First-principles data

r2SCAN meta-GGA gives CaAg2Ga4 in No. 12 a main component Vzz of the EFG tensor at Ga of 3.27 ×10²¹ V/m², an EFG asymmetry parameter η at the Ga site of 0.49, an absolute value of the nuclear quadrupole coupling constant of gallium of 13.5 MHz and a highest NQR transition frequency for Ga of 7.03 MHz.

HSE06 with r2SCAN's spin-orbit shift predicts that the palladium diselenide/In2Se3-tet vdW heterojunction has a calculated bandgap of In2Se3-tet of 1.50 eV and a calculated bandgap of PdSe2 of 2.25 eV.

r2SCAN meta-GGA predicts that RbNa2BO3 in No. 59 has an electron Fröhlich parameter αe of 3.02, a binding energy of the electron polaron of 146 meV, an electron polaron mass of 0.88 m_0, an αh of 7.60 and an effective LO phonon energy ħω_LO of 46 meV.

HSE03 gives YZnNiGe2 in F222 a cell volume per atom of 16.9 Å3/atom.

r2SCAN meta-GGA predicts that ErPt2Si in No. 62 has a Pt–Si nearest-neighbor distance of 2.46 angstrom and an Er–Si nearest-neighbor distance of 2.93 angstrom.

r2SCAN meta-GGA predicts that SrLa2Ga2 in P4/mbm has a formation energy per atom of -0.48 eV per atom.

r2SCAN with HSE06 band edges gives Li at the Mg position (Li_Mg) in Cu2MgSiSe3S in No. 8 (optimal growth conditions for forming the defect) a formation energy in the 0 charge state with the Fermi level at the valence band maximum of 0.70 eV and a formation energy in the -1 charge state with the Fermi level at the valence band maximum of 0.84 eV.

r2SCAN with HSE06 band edges gives interstitial N in Al7BN8 in Cm (remark: further charges may be stable) an E(−/3−) - E_VBM of 3.56 eV and an E_CBM - E(−/3−) of 1.53 eV.

r2SCAN meta-GGA predicts that Mg2ZrZn in No. 99 has a partial DOS of Zr 4d states at EF per eV and Zr atom of 1.24 and a partial DOS of Zn 3d states at EF per eV and Zn atom of 0.014.

r2SCAN+rVV10 gives V2O3(SO4)2 in C2/c a formation energy per atom of -1.90 eV per atom.

GGA-PBEsol gives sphalerite ZnTe a shear modulus of 24 GPa and an E-modulus of 63 GPa. Experiment gives ZnTe (F-43m) a shear modulus of 23.4 GPa and a Young's modulus of 61 GPa (literature aggregate value).

GGA-PBEsol gives VCoSi(11-20) in No. 186 (5.8 Å thick film) a density of states within about 0.2 eV of the Fermi energy of 1.314 states/eV per atom.

r2SCAN meta-GGA gives EuPd2Cu3 in No. 191 a net magnetization of 0.81 T and a spin polarization at the Fermi level of 65 %.

r2SCAN meta-GGA predicts that Zn3BeS4 in No. 215 has a frequency of the strongest Raman-active phonon of 131 cm-1, a percentage of the total Raman spectral area in the strongest line of 44, a Raman scattering efficiency S of the strongest mode of 110 ×10⁻⁹ per cm per sr, a Raman efficiency (total) of 240 ×10⁻⁹ per cm per sr and an average electronic dielectric constant of 5.32.

r2SCAN meta-GGA gives CaZn(AsO4)(OH) in P212121 a magnetization M of 0.00 Bohr magnetons per atom.

r2SCAN with HSE06 band edges predicts that O at the Te position (O_Te) in CoGeTe in No. 61 has an E(+/0) - E_VBM of 0.06 eV, an E_CBM - E(+/0) of 0.74 eV, an E(0/−) - E_VBM of 0.39 eV and an E_CBM - E(0/−) of 0.40 eV.

r2SCAN meta-GGA gives ScCu2Zn10 in No. 69 a main component Vzz of the EFG tensor at Sc of -0.84 ×10²¹ V/m², an EFG asymmetry parameter η at the Sc site of 0.33, an absolute value of the nuclear quadrupole coupling constant of scandium of 4.46 MHz, a highest NQR transition frequency for Sc of 0.946 MHz, a main component Vzz of the EFG tensor at Cu of -1.52 ×10²¹ V/m² and an EFG asymmetry parameter η at the Cu site of 0.56.

r2SCAN with HSE06 band edges predicts that a vacant O site (Va_O) in CaSc2O4 in No. 63 (growth environment most conducive to this defect, lattice site 4c (0, 0.45, 0.25)) (remark: further charges may be stable) has a formation energy in the +2 charge state with the Fermi level at the valence band maximum of -6.42 eV, a formation energy in the +1 charge state with the Fermi level at the valence band maximum of -3.44 eV and a formation energy in the 0 charge state with the Fermi level at the valence band maximum of 0.90 eV.

r2SCAN meta-GGA predicts that Sr2BiInO6 in No. 201 has an average electron effective mass of 0.37 m_0.

GGA-PBEsol predicts that Au6In2Sn(100) in No. 12 (8.7 Å thick film) (remark: doubtful) has a density of states within about 0.2 eV of the Fermi energy of 0.318 states/eV per atom.

r2SCAN meta-GGA predicts that MgNi2Zn in No. 139 has a cell volume per atom of 12.4 Å3/atom.

r2SCAN meta-GGA gives Y2MgRhO6 in No. 14 a C11 of 267 GPa, a C12 of 152 GPa, a C13 of 107 GPa, a C22 of 309 GPa, a C23 of 128 GPa and a C33 of 274 GPa.

r2SCAN with spin–orbit coupling gives electron transport in BaCa2BiAs in No. 99 a 900 K Seebeck coefficient when doped to 1e+18 carriers per cubic centimeter of -597 μV/K, a 900 K Seebeck coefficient when doped to 1e+19 carriers per cubic centimeter of -403 μV/K, a 900 K Seebeck coefficient when doped to 1e+20 carriers per cubic centimeter of -232 μV/K and a 900 K Seebeck coefficient when doped to 1e+21 carriers per cubic centimeter of -115 μV/K.

GGA-PBEsol gives Pd7Te in No. 225 a cell parameter a of 7.879 angstrom, a density ρ of 11.85 g/cc and a mean nearest-neighbour distance of 2.786 angstrom.

a dielectric-dependent hybrid with spin–orbit coupling predicts that lead titanate/calcium stannate, strained to SrZr0.25Ti0.75O3 (001) (remark: this method failed a lab check: barrier for electrons) has a conduction band step from PbTiO3 to CaSnO3 of 0.665 eV.

HISS predicts that In3AlO6(11-20) in No. 187 (6.8 Å thick film) has a surface electron affinity χ of 4.03 eV.

r2SCAN shifted to the HSE06 gap predicts that TmScGe2O7 in C2 has a refractive index in the long-wavelength limit of 1.80, a high-frequency dielectric constant of 3.23, an optical constant n at 589 nm of 1.82, a birefringence Δn at long wavelengths of 0.034, a birefringence at a wavelength of 589 nm of 0.035 and a Vd of 50.

r2SCAN meta-GGA predicts that SrCu2As2(101) in No. 139 (As termination above Cu) has a tensile surface stress τ averaged over in-plane directions of 2.1 N/m.

r2SCAN with HSE06 band edges gives Cl at the S position (Cl_S) in tetragonal SiS2 in No. 122 (optimal growth conditions for forming the defect) a formation energy with the Fermi level at midgap of 1.33 eV.

HSE06 hybrid DFT predicts that Ag2CdSiTe2Se2(101) in No. 42 (2 Te termination above Se, from the bulk band edges) has a surface electron affinity χ of 4.60 eV.

r2SCAN meta-GGA predicts that B2 TiRh in Pm-3m has a L* of 70, an a* of -2, a CIELAB b* of -5 and a colour coordinate C* (CIELAB) of 5.

r2SCAN meta-GGA predicts that BaTaVO6 in No. 143 has a largest linear electro-optic coefficient of 7.02 pm/V, a largest product of the cubed refractive index and the Pockels coefficient of 63.2 pm/V and a maximum electro-optic figure of merit n³r/ε (ε along the field) of 3.53 pm/V.